Computed values

SrRuZnP (P4/nmm), 99Ru Mössbauer spectrum
functional: DFT (r2SCAN)
Ru isomer shift relative to Ru metal: -0.37 mm/s
ruthenium nuclear quadrupole coupling e²Qq: 0.50 mm/s
Vzz at the Ru nucleus: 6.48 ×10²¹ V/m²
EFG asymmetry parameter η at the Ru site: 0.00

ferberite (WFeO4)
functional: BEEF-vdW
spin moment at the Fe site: 3.37 μB
experiment: ordered moment 4.75 μB (for Fe, 30 K, neutron powder diffraction)